Calculated properties

HgSnSe (Cmme), -2% biaxial strain in the (001) plane by rVV10 => volume per atom 28 A^3/atom
2H-WSe2 (P63/mmc), -1% uniaxial strain along [11-20] by GFN1-xTB (tight binding) => volume per atom 19 A^3/atom; vs expt.: unstrained WSe2 (P63/mmc): volume = 20.26 Å³/atom (diffraction)
Sc₃ZrN₄ (Cmmm) by r2SCAN => volume per atom 12 A^3/atom
Zn2(OH)3Cl (Pnma) by r2SCAN+rVV10 => volume per atom 11 A^3/atom
Sc₂MnAg (P4/mmm) by r2SCAN => volume per atom 20 A^3/atom
Mn₂Pd₅Cu (I4/mmm) by MACE-MPA-0 (machine-learned potential) => volume per atom 15 A^3/atom
ordered Sn₀.₂₅Si₀.₇₅ (P4̄m2) by LDA => volume per atom 23 A^3/atom
ZrGa₂Al (P4/mmm) by r2SCAN => volume per atom 17 A^3/atom